Computed values

r²SCAN+D4 predicts that SbAs₇S₆ (Pm) has an E_form of -0.13 eV per atom. r2SCAN gives SrLaPd4Si4 (P4/mmm) an E_form of -0.86 eV per atom. HSE06 predicts that Nb₂RuTe₄ (C2/m) (remark: doubtful: it includes the strain energy of another functional's geometry) has an E_form of -0.49 eV per atom. r2SCAN predicts that MgFe6Ge4 (R-3m) (remark: doubtful) has an E_form of -0.04 eV per atom. r2SCAN gives CsNa₂Lu₇O₁₂ (C2/m) an E_form of -3.34 eV per atom. r2SCAN gives a substitutionally disordered alloy of (Ga₀.₇₅Al₀.₂₅)₂O₃ (C2/m) an E_form of -2.38 eV per atom. r2SCAN gives YMg₂Pt₂ (Cmc2₁) an E_form of -0.91 eV per atom. r2SCAN gives Sr₂ZrTi₂O₈ (P1) an E_form of -3.49 eV per atom. rev-vdW-DF2 predicts that TlHSe (P1̄) has an E_form of -0.06 eV per atom. r2SCAN predicts that WGaSi (P4/nmm) has an E_form of -0.06 eV per atom. HSE06 predicts that TaPtZn₂ (P4mm) has an E_form of -0.40 eV per atom. PET-MAD-S 1.6 (machine-learned potential) predicts that Sn3S4SeTe (P3m1) (remark: doubtful: it includes the strain energy of another functional's geometry) has an E_form of -0.40 eV per atom. r²SCAN+rVV10 predicts that Ag2TeO3 (P21/c) has an E_form of -0.67 eV per atom. r2SCAN predicts that Ba₂Pt₃ZnSi₄ (P4̄m2) has an E_form of -0.74 eV per atom. r2SCAN predicts that Ba₂BrF₃ (P3̄m1) has an E_form of -3.78 eV per atom. r²SCAN+rVV10 gives Rb2AcScS4 (P2/m) an E_form of -2.03 eV per atom. r²SCAN+rVV10 gives C₆H₁₀N₈O₁₂Sr (C2/c) an E_form of -0.57 eV per atom. HSE06 predicts that ordered Sr₀.₅Ca₀.₅O₂ (P2/c) has an E_form of -1.95 eV per atom. r2SCAN predicts that monoclinic AgSbS₂ (C2/c) has an E_form of -0.26 eV per atom. In experiments on AgSbS2 (phase not stated), the formation enthalpy is -103 kJ/mol (298 K, EMF). r2SCAN predicts that Re8OsPt (Pm) has an E_form of -0.10 eV per atom. vdW-DF-cx predicts that CaAg₄Zn₂ (I4/mmm) (remark: doubtful: it includes the strain energy of another functional's geometry) has an E_form of -0.18 eV per atom. HSE06 gives stannite-type CuZn₂InSe₄ an E_form of -0.73 eV per atom. MACE-MPA-0 (machine-learned potential) predicts that ordered Hf₀.₅Ti₀.₅O₂ (I4̄m2) has an E_form of -3.46 eV per atom. As measured, HfTiO4 (orthorhombic alpha-PbO2 type, disordered, Pbcn) has a formation enthalpy of -2034 kJ/mol (powder, 298 K, oxide-melt solution calorimetry with tabulated oxide enthalpies). PBE+D3 gives SrGa₂O₄ (P2₁/c) an E_form of -2.28 eV per atom.